Calculated properties

Y3Ni2PdIn3 (space group No. 189) by r²SCAN → field gradient Vzz (Y) 1.71 ×10²¹ V/m², field gradient's asymmetry (Y) 0.88, field gradient Vzz (Ni) 7.41 ×10²¹ V/m², field gradient's asymmetry (Ni) 0.00, quadrupole coupling size (Ni) 29.0 MHz, highest NQR line (Ni) 14.5 MHz
LiCuP4O12 (space group No. 9) by r²SCAN → field gradient Vzz (Li) 0.24 ×10²¹ V/m², field gradient's asymmetry (Li) 0.46, quadrupole coupling size (Li) 0.230 MHz, highest NQR line (Li) 0.119 MHz, field gradient Vzz (Cu) -24.9 ×10²¹ V/m², field gradient's asymmetry (Cu) 0.01
RbTl2TaI8 (space group P2/m) by r2SCAN+rVV10 → field gradient Vzz (Rb) -2.64 ×10²¹ V/m², field gradient's asymmetry (Rb) 0.60, quadrupole coupling size (Rb) 8.51 MHz, highest NQR line (Rb) 4.50 MHz, field gradient Vzz (Tl) 10.4 ×10²¹ V/m², field gradient's asymmetry (Tl) 0.74
post-aragonite SrCO3 (space group No. 59) by r²SCAN → field gradient Vzz (Sr) 8.43 ×10²¹ V/m², field gradient's asymmetry (Sr) 0.43, quadrupole coupling size (Sr) 62.2 MHz, highest NQR line (Sr) 10.2 MHz, field gradient Vzz (C) 2.95 ×10²¹ V/m², field gradient's asymmetry (C) 0.01; vs lab value: SrCO3 (Pnma): field gradient asymmetry = 0.16 (for Sr, by nuclear magnetic resonance, on a powder), quadrupole coupling = 8.4 MHz (for Sr, for ⁸⁷Sr, by nuclear magnetic resonance, on a powder)
YCu3Se3 (space group No. 148) by r²SCAN → field gradient Vzz (Y) 0.45 ×10²¹ V/m², field gradient's asymmetry (Y) 0.00, field gradient Vzz (Cu) -1.02 ×10²¹ V/m², field gradient's asymmetry (Cu) 0.36, quadrupole coupling size (Cu) 5.42 MHz, highest NQR line (Cu) 2.77 MHz
La2NiPt3Al4 (space group No. 115) by r²SCAN → field gradient Vzz (La) 6.25 ×10²¹ V/m², field gradient's asymmetry (La) 0.15, quadrupole coupling size (La) 31.1 MHz, highest NQR line (La) 6.65 MHz, field gradient Vzz (Ni) 2.14 ×10²¹ V/m², field gradient's asymmetry (Ni) 0.00
YMgZn (space group No. 62) by r²SCAN → field gradient Vzz (Y) -2.29 ×10²¹ V/m², field gradient's asymmetry (Y) 0.08, field gradient Vzz (Mg) 0.38 ×10²¹ V/m², field gradient's asymmetry (Mg) 0.56, quadrupole coupling size (Mg) 1.84 MHz, highest NQR line (Mg) 0.522 MHz
Y3BiS6 (space group No. 11) by r²SCAN → field gradient Vzz (Bi) -10.9 ×10²¹ V/m², field gradient's asymmetry (Bi) 0.20, quadrupole coupling size (Bi) 111 MHz, highest NQR line (Bi) 18.4 MHz
Na2TlInSe4 (space group No. 82) by r2SCAN+rVV10 → field gradient Vzz (Tl) 11.8 ×10²¹ V/m², field gradient's asymmetry (Tl) 0.00, field gradient Vzz (In) 6.69 ×10²¹ V/m², field gradient's asymmetry (In) 0.00, quadrupole coupling size (In) 125 MHz, highest NQR line (In) 20.8 MHz
ZrNi4Ga (space group F-43m) by r²SCAN → field gradient Vzz (Zr) 0.00 ×10²¹ V/m², field gradient Vzz (Ni) -5.20 ×10²¹ V/m², field gradient's asymmetry (Ni) 0.00, quadrupole coupling size (Ni) 20.4 MHz, highest NQR line (Ni) 10.2 MHz, field gradient Vzz (Ga) 0.00 ×10²¹ V/m²
C17H12BrFN2O2 (space group No. 2) by r2SCAN+rVV10 → field gradient Vzz (Br) 73.1 ×10²¹ V/m², field gradient's asymmetry (Br) 0.08, quadrupole coupling size (Br) 546 MHz, highest NQR line (Br) 273 MHz, field gradient Vzz (F) 27.2 ×10²¹ V/m², field gradient's asymmetry (F) 0.21
Y2AuTe (space group No. 63) by r2SCAN+rVV10 → field gradient Vzz (Te) -4.53 ×10²¹ V/m², field gradient's asymmetry (Te) 0.47